Compound	Symmetry	Case	Method	Remark	Result	measured
rhombohedral Ba2SeS	No. 160	-	r²SCAN+rVV10	-	energy above hull 79 meV/atom; cohesive energy 4.90 eV/atom; density 4.68 g/cm³	-
monoclinic BiTbTl2S4	No. 10	-	r²SCAN+rVV10	-	volume 26.4 Å³ per atom	-
rhombohedral ZrCaO3	No. 167	-	DFT-r2SCAN	-	electrons per atom (filled shells, Zr 4d) 1.8; band centre from the valence band top (filled shells, Zr 4d) -2.70 eV; electrons per atom (filled shells, O 2p) 5.1; band centre from the valence band top (filled shells, O 2p) -1.58 eV	-
monoclinic Ti8ZrO6	No. 10	-	DFT-r2SCAN	-	density 5.10 g/cm³; energy above competing phases 58 meV/atom; cohesive energy 6.29 eV/atom; states at Fermi level 0.31 per eV per atom	-
orthorhombic Ti4GeN2	No. 63	neutral Ge vacancy, Ge-rich conditions	DFT-r2SCAN	-	unrelaxed formation energy 2.57 eV; change of net moment 0.0 μB	-
CdSc2S4	Fd-3m	-	AM05	-	volume 21.8 Å³ per atom	-
amorphous In46Ga28Zn20Zr6 oxide	-	-	r²SCAN+rVV10	a learned potential made the glass	harmonic heat capacity (500 K) 0.482 J/(g K); harmonic heat capacity (600 K) 0.496 J/(g K)	-
hexagonal Sr3BO3As	No. 194	-	r²SCAN shifted to the HSE06 gap	-	refractive index at long wavelengths 2.17; electronic permittivity 4.70; refractive index at 589 nm 2.34; birefringence at long wavelengths 0.069; birefringence at 589 nm 0.124; Abbe number 7.6	-
ScInS3	R-3	-	r²SCAN+rVV10	-	volume 21.5 Å³ per atom	-
Hf2GaC	R3m	-	DFT-r2SCAN	-	plasma frequency 4.16 eV; rms Fermi velocity 7.11 ×10⁵ m/s; resistivity times mean free path 20.6 ×10⁻¹⁶ Ω m²; lowest plasma frequency 1.66 eV; highest plasma frequency 4.95 eV; resistivity times mean free path along best axis 14.6 ×10⁻¹⁶ Ω m²	-
rhombohedral Hg5Mg2Se2Te5	No. 160	-	DFT-PBEsol	-	volume 32.3 Å³ per atom	-
tetragonal Mo5W4Ta(101) surface	No. 123	thickness t = 12.4 Å	DFT-r2SCAN	doubtful	density of states within about 0.2 eV of the Fermi level 0.646 states/eV per atom	-
BaLa3Mn4O12	Im-3m	-	r²SCAN+U	-	mean Bader basin volume (Ba) 20.1 Å³; mean Bader basin volume (La) 17.6 Å³; mean Bader basin volume (Mn) 7.0 Å³; mean Bader basin volume (O) 11.5 Å³	-
MnCoS2	P-4m2	sheet, 2 layers	r²SCAN+D3(BJ)	-	cleavage energy 0.46 J/m²	-
Ba3Rh7Si2	R-3m	-	DFT-r2SCAN	-	interband ε2 (3 eV) 12; interband ε2 (5 eV) 6.5	-
monoclinic NbSr2N3	No. 15	Ir dopant on a Nb site, substitution level 1/4	r²SCAN+D3(BJ)-ATM	-	substitution energy 5.62 eV	-
cubic Cd3MgS4	No. 215	-	DFT-HSE06	-	electronic permittivity 4.74; refractive index 2.18; birefringence 0.000; reflectance below the gap 0.137; electronic polarisability 25.8 Å³ per formula unit	-
orthorhombic AlGaLiO2N	No. 36	-	DFT-HSE06	-	calculated least direct gap 4.36 eV; calculated band gap with spin-orbit coupling 4.36 eV; density 3.93 g/cm³; energy above competing phases 65 meV/atom	-
amorphous Nb0.44Ti0.38W0.11Si0.07O2.33	-	-	r²SCAN+rVV10	a learned potential made the glass; this method failed its lab check; its conductivities tend to be low	Allen-Feldman thermal conductivity (100 K) 0.388 W/(m K); Allen-Feldman thermal conductivity (150 K) 0.533 W/(m K); Allen-Feldman thermal conductivity (200 K) 0.637 W/(m K); Allen-Feldman thermal conductivity (250 K) 0.713 W/(m K); Allen-Feldman thermal conductivity (400 K) 0.844 W/(m K); Allen-Feldman thermal conductivity (500 K) 0.888 W/(m K)	-
triclinic NbAg7S6	No. 1	-	DFT-r2SCAN	-	nearest neighbours (Nb–S) 2.31 Å; nearest neighbours (Ag–S) 2.40 Å	-
orthorhombic GaEr3S6	No. 36	-	DFT-r2SCAN	-	rms displacement at 298 K (S, a) 0.088 Å; rms displacement at 298 K (S, b) 0.090 Å; rms displacement at 298 K (S, c) 0.088 Å	-
tetragonal CsN3	-	temperature: 600, bands: hse06, carriers: holes, doping: 19	r²SCAN's bands fitted to HSE06's (with spin-orbit coupling)	-	band gap of the bands used, in HSE06 with spin-orbit coupling 5.49 eV	-
Hf2TaSn	P4/mmm	-	DFT-r2SCAN	-	field gradient Vzz (Hf) -2.18 ×10²¹ V/m²; field gradient's asymmetry (Hf) 0.00; quadrupole coupling size (Hf) 178 MHz; highest NQR line (Hf) 38.1 MHz; field gradient Vzz (Ta) 26.8 ×10²¹ V/m²; field gradient's asymmetry (Ta) 0.00	-
rhombohedral ZrSi3Ge4	No. 160	-	PET-OMAD-S (machine-learned potential)	-	lowest optical phonon at the zone centre (negative if imaginary) -30.15 cm⁻¹	-
YCu2Sn2	P21/m	-	DFT-r2SCAN	-	states at the Fermi level per eV per atom of its element (Y 4d) 0.49; states at the Fermi level per eV per atom of its element (Cu 3d) 0.080; states at the Fermi level per eV per atom of its element (Sn 5s) 0.043; states at the Fermi level per eV per atom of its element (Sn 5p) 0.29	-
Sr2TiO4	P21/c	at 300 K	DFT-r2SCAN	-	lattice thermal conductivity (a) 1.7 W/(m K); lattice thermal conductivity (b) 2.3 W/(m K); lattice thermal conductivity (c) 1.8 W/(m K)	Sr2TiO4 (I4/mmm): thermal conductivity = 2.9 W/(m K) (film, 200 nm, along c, 295 K, time-domain thermoreflectance)
trigonal TaCsTeO6	No. 149	-	DFT-HSE06	-	mean electron mass 0.64 electron masses	-
hexagonal PtIrMg4Ge2	No. 187	-	DFT-r2SCAN	-	permittivity at 633 nm (ε1) 5.4; permittivity at 633 nm (ε2) 17	-
monoclinic USrBa2O6	No. 14	conduction electrons	r²SCAN with spin–orbit coupling	The electrons are so heavy that they may hop rather than move in bands, which the calculation assumes	Seebeck coefficient at 600 K (doping 1e+18 per cm³) -805 μV/K; Seebeck coefficient at 600 K (doping 1e+19 per cm³) -606 μV/K; Seebeck coefficient at 600 K (doping 1e+20 per cm³) -407 μV/K; Seebeck coefficient at 600 K (doping 1e+21 per cm³) -202 μV/K	-
triclinic SrRu2SiBi2	No. 1	-	DFT-r2SCAN	-	density 8.47 g/cm³; energy above competing phases 84 meV/atom; cohesive energy 4.43 eV/atom; states at Fermi level 0.39 per eV per atom	-
cubic In2Co	No. 225	lattice parameters set to PdIn2 values	LDA+SOC	-	net moment 0.00 μB per atom	-
Sc4PSe3	Cmmm	-	DFT-r2SCAN	-	mean Bader charge (Sc) 1.62 e; mean Bader charge (P) -2.06 e; mean Bader charge (Se) -1.48 e	-